palladium iodate (Pbca) by HSEsol => a 5.753 Å, b lattice parameter 6.015 Å, lattice parameter c 15.017 Å [experiment: a = 5.839, b = 6.037, c = 15.071 Å (293 K, diffraction, on the paper's own axes)]
MgLaSc2Pd4 (R-3m) by DFT-r2SCAN => a 4.561 Å, lattice parameter c 26.40 Å
MoCo₅Pt₆ (Immm), at 6 GPa by DFT-PBEsol => a 3.740 Å, b lattice parameter 7.374 Å, lattice parameter c 11.24 Å, density 16.72 g/cm3, mean nearest-neighbour distance 2.607 Å, minimum distance from Mo to its nearest neighbors 2.614 Å
HfTaS₂Se₂ (C2/m), -1.5% biaxial strain in the (100) plane by r2SCAN+D3(BJ) => a 13.60 Å, b lattice parameter 3.478 Å, lattice parameter c 6.056 Å, density 7.422 g/cm3, mean nearest-neighbour distance 2.519 Å, minimum distance from S to its nearest neighbors 2.475 Å
InGa3P2As2 (P3m1), at 1 GPa by DFT-HSE06 => a 3.988 Å, lattice parameter c 13.16 Å, density 4.907 g/cm3, mean nearest-neighbour distance 2.412 Å, minimum distance from In to its nearest neighbors 2.491 Å, distance from In to its farthest first-shell neighbor 2.624 Å
Ta₂Ru₅Al₃ (P1̄), silicon atom occupying an aluminum lattice site (site 1 of 2), 1 in 9 by DFT-r2SCAN => a 4.318 Å, b lattice parameter 5.279 Å, lattice parameter c 6.833 Å, mean dopant-site bond length (CN = 8) 2.601 Å, relative change in volume per atom -0.469 %
Chevrel-phase Mo₆BiSe₈, phosphorus atom occupying a selenium lattice site (4-fold site), 1 in 16 by DFT-r2SCAN (remark: doubtful: the cells may differ in a second way, such as a distortion that only some of them made, so their differences needn't come from the stated change) => a 9.687 Å, lattice parameter c 11.77 Å, relative change in volume per atom 1.251 %
GeSe (R-3m) by r2SCAN+rVV10 => a 3.757 Å, lattice parameter c 23.25 Å, density 5.314 g/cm3, mean nearest-neighbour distance 2.547 Å, mean interlayer spacing ⟨d⟩ 3.876 Å [experiment: GeSe (orthorhombic, Pnma): density = 5.52 g/cm³]
C₁₈H₁₆Cl₂N₄Pd (P1̄), at 1 GPa by HSE06+D3 => a 6.919 Å, b lattice parameter 7.629 Å, lattice parameter c 9.312 Å, density 1.902 g/cm3, mean nearest-neighbour distance 1.201 Å, minimum distance from Cl to its nearest neighbors 2.293 Å [experiment: C18H16Cl2N4Pd (P-1): a = 7.166, b = 7.916, c = 9.529 Å (293 K, X-ray diffraction, on the paper's own axes)]
CoPt (R3̄m), at 9 GPa by DFT-r2SCAN => a 2.657 Å, lattice parameter c 12.70 Å, density 16.29 g/cm3, mean nearest-neighbour distance 2.615 Å, ⟨d_NN⟩ (Pt site, 12-fold coordination) 2.636 Å [experiment: CoPt (phase not stated) at ambient pressure: density = 15.7 g/cm³ (X-ray density)]
Ti₂NbAl₃ (P6̄m2) by DFT-PBEsol => a 2.873 Å, lattice parameter c 13.84 Å, density 4.524 g/cm3, mean nearest-neighbour distance 2.832 Å
Ag₂Zn₅Al (I4/mmm) by DFT-r2SCAN => a 5.544 Å, lattice parameter c 7.862 Å, density 7.827 g/cm3, mean nearest-neighbour distance 2.772 Å
SrNiCu₂ (R3m) by DFT-r2SCAN => a 4.135 Å, lattice parameter c 15.44 Å
In₃Ga₄AlSb₈ (Pm), germanium atom occupying an antimony lattice site (site 1 of 8), 1 in 16 by DFT-r2SCAN => a 7.708 Å, b lattice parameter 4.395 Å, lattice parameter c 14.76 Å, mean dopant-site bond length (CN = 4) 2.546 Å, relative change in volume per atom -1.417 %
CoNiAgSb₄ (C2/m), -1% biaxial strain in the (010) plane by DFT-r2SCAN => a 18.52 Å, b lattice parameter 4.282 Å, lattice parameter c 7.273 Å, density 8.273 g/cm3, mean nearest-neighbour distance 2.636 Å, minimum distance from Co to its nearest neighbors 2.574 Å
MgZnO₂ (C2/m), at 2.5 GPa by DFT-r2SCAN => a 9.901 Å, b lattice parameter 2.985 Å, lattice parameter c 5.160 Å, density 5.382 g/cm3, mean nearest-neighbour distance 2.098 Å, minimum distance from Zn to its nearest neighbors 2.118 Å